Calculated properties

[r²SCAN] Sc2MnCo2 (Immm, no. 71): plasma energy ħω_p = 3.56 eV, √⟨v_F²⟩ = 3.33 ×10⁵ m/s, product of electrical resistivity ρ and carrier mean free path λ = 15.3 ×10⁻¹⁶ Ω m², smallest principal plasma frequency = 3.25 eV, largest intraband plasma frequency = 3.88 eV, resistivity–mean free path product along the best axis = 11.9 ×10⁻¹⁶ Ω m²
[r2SCAN+rVV10] TlBaYBr6 (P-31c, no. 163): 4p orbital population per Br atom (occupied states) = 5.5, VBM-referenced center of mass of the occupied Br 4p partial DOS = -1.65 eV
[r²SCAN] Cu4MnSe4 (I-42m, no. 121): net magnetic moment μ = 0.3 μB per atom
[r²SCAN] LiIrB (Fddd, no. 70): interband ε_2 averaged over 800–2500 nm = 15
[r²SCAN] BaMgAu2Al (I-4m2): visible light transmission (VLT) through a 10 nm film = 33 %, energy width ΔE of the hyperbolic window = 0.00 eV, interband ε_2 averaged over 800–2500 nm = 35
[r²SCAN] TlAgS (Pnma, no. 62): electric field gradient V_zz at Tl = -4.86 ×10²¹ V/m², asymmetry parameter of the electric field gradient at Tl = 0.06, electric field gradient V_zz at Ag = 17.8 ×10²¹ V/m², asymmetry parameter of the electric field gradient at Ag = 0.04, electric field gradient V_zz at S = -5.16 ×10²¹ V/m², asymmetry parameter of the electric field gradient at S = 0.30
[HSE] Cs2LiCrO4 (Cc): size of the largest magnetic moment inside any chromium atomic sphere = 0.78 Bohr magnetons
[r2SCAN+SOC] Mg2RuGa(10-10) slab (P63/mmc, no. 194), 14.9 Å film: workfunction = 3.6 eV
[PET-OMat-S (machine-learned potential)] K2Ga3 (I4/mmm, no. 139): mean atomic volume = 29 Å^3/atom
[r²SCAN] YZr2InN (P4/mmm, no. 123): elastic shear modulus = 49.8 GPa, elastic modulus = 132 GPa, Poisson's coefficient ν = 0.32, D_calc = 6.81 g/cm³, bulk modulus of elasticity = 123 GPa, A^U = 0.43
[r²SCAN] SrPdWO6 (P312, no. 149): ω_max = 777 cm⁻¹, average phonon wavenumber = 362 cm⁻¹, Debye temperature from the mean phonon frequency = 695 K, width of the largest phonon bandgap = 136 cm⁻¹, energy of zero-point lattice vibrations = 67.3 meV per atom, specific heat capacity at constant volume c_V (T = 298 K) = 0.357 J/g·K
[r²SCAN] TiIn2 (I41/amd, no. 141): ΔH_f = -0.2 eV atom⁻¹
[r2SCAN+rVV10 with HSE06 band edges] R-3 MgPSe3(0001) on Fm-3m Li2Te(110): valence band offset E_v(MgPSe3) − E_v(Li2Te) = -1.57 eV, conduction band offset E_c(MgPSe3) − E_c(Li2Te) = -1.49 eV
[r2SCAN+rVV10 with HSE06 band edges] P213 CoSi(111) on P63/mmc MoTe2(0001) (remark: this method failed a lab check: a barrier's change between two metals on one substrate): n-type SBH = 0.39 eV, p-type SBH = 0.82 eV
[r²SCAN] 4H-carborundum, vacancy-B pair (Va_Si–B_C) (remark: B_C–v_Si(0) can rearrange into a lower defect; B_C–v_Si(-1) can rearrange into a lower defect; B_C–v_Si can rearrange into a lower defect): transition level ε(0/−1) measured from the VBM = 0.70 eV
[r²SCAN] Pd12Cu6Te (R-3, no. 148): shortest Pd–Pd distance = 2.64 angstrom, Pd–Cu nearest-neighbor distance = 2.65 angstrom, Pd–Te nearest-neighbor distance = 2.78 angstrom
[r²SCAN] SrNi5P3 (Cmcm, no. 63): D_calc = 6.52 g/cm³, energy relative to the most stable decomposition products = -12 meV per atom, cohesive energy = 4.68 eV atom⁻¹, N(E_F) = 0.49 per eV per atom
[r2SCAN+rVV10] cubic CoSi(100)/cubic LaPb3(100) junction: separation work = 2.19 J m-2, minimum distance across the interface d_min = 2.39 angstrom, junction contact potential = 1.23 eV
[r²SCAN] YScAu2Ga2 (P-3m1, no. 164): plasma energy ħω_p = 4.34 eV, √⟨v_F²⟩ = 6.49 ×10⁵ m/s, product of electrical resistivity ρ and carrier mean free path λ = 18.1 ×10⁻¹⁶ Ω m², smallest principal plasma frequency = 4.18 eV, largest intraband plasma frequency = 4.42 eV, resistivity–mean free path product along the best axis = 16.4 ×10⁻¹⁶ Ω m²
[r²SCAN] HfTaNb3 (Cmcm): 5d orbital population per Hf atom (occupied states) = 3.0, occupied Hf 5d band centre relative to E_F = -1.58 eV, 5d orbital population per Ta atom (occupied states) = 3.9, occupied Ta 5d band centre relative to E_F = -1.69 eV, 4d orbital population per Nb atom (occupied states) = 4.3, occupied Nb 4d band centre relative to E_F = -1.58 eV
[HSE] argutite (germanium oxide), Si-N pair (Si_Ge–N_O) (remark: N_O–Si_Ge(+5) may not be converged; N_O(+5) can rearrange into a lower defect; N_O(+5) may not be converged; the host may rearrange around N_O(+5)): E_b for (N_O–Si_Ge)⁺⁵ formed from N_O⁺⁵ + Si_Ge⁰ (energy cost of separating the pair) = 1.84 eV
[r²SCAN] CsIrCl6 (R-3m, no. 166): magnetic Curie temperature = 165 K, mean-field ordering temperature = 215 K, θ_CW = 215 K, magnon energy bandwidth = 78 meV
[r²SCAN] Nb2MoB6 (P6/mmm, no. 191): maximum sphere-projected spin moment = 0.34 Bohr magnetons
[r2SCAN with spin–orbit coupling] SiTe (Cmc21): valence-band spin splitting Δ_v = 69 meV, SOC-induced conduction-band spin splitting = 35 meV, CB spin-splitting coefficient α = 0.32 eV Å
[r²SCAN] CdS(10-10)/MoNi4 interface: interface energy = 0.89 J m-2
[r²SCAN] ScNbSi2 (P2/c): bulk modulus B_0 = 148 GPa
[r²SCAN] spinel trihafnium tetranitride: calculated E_gap = 1.3 eV [experiment: Hf3N4 (I-43d): band gap 2.05 eV (soft X-ray absorption and emission spectroscopy)]
[r²SCAN] Cu6Zn2Ge (P-1): electric field gradient V_zz at Zn = 1.43 ×10²¹ V/m², asymmetry parameter of the electric field gradient at Zn = 0.93, magnitude of the Zn quadrupole coupling constant = 4.21 MHz, highest pure quadrupole resonance frequency of zinc = 1.12 MHz, electric field gradient V_zz at Ge = 2.67 ×10²¹ V/m², asymmetry parameter of the electric field gradient at Ge = 0.14
[GGA-PBEsol] HfRu4Zn2Ge (P4/mmm): DOS within ~0.2 eV of E_F = 0.967 states/eV per atom, G_Hill = 96.96 GPa, Young's modulus (Voigt–Reuss–Hill average) = 253.6 GPa, elastic tensor component C11 = 361.3 GPa, elastic tensor component C12 = 119.2 GPa, elastic tensor component C13 = 175.9 GPa
[r2SCAN+U] BiFePtO6 (P-31c, no. 163): average QTAIM atomic volume of Bi = 14.1 Å^3, average QTAIM atomic volume of Fe = 7.2 Å^3, average QTAIM atomic volume of Pt = 12.0 Å^3, average QTAIM atomic volume of O = 12.0 Å^3
[r²SCAN] InPO4 (Pnma): calculated E_g^dir = 3.85 eV
[r2SCAN+rVV10] antimony(III) oxide fluoride (P21/m, no. 11): calculated smallest same-k valence-to-conduction gap with SOC = 3.67 eV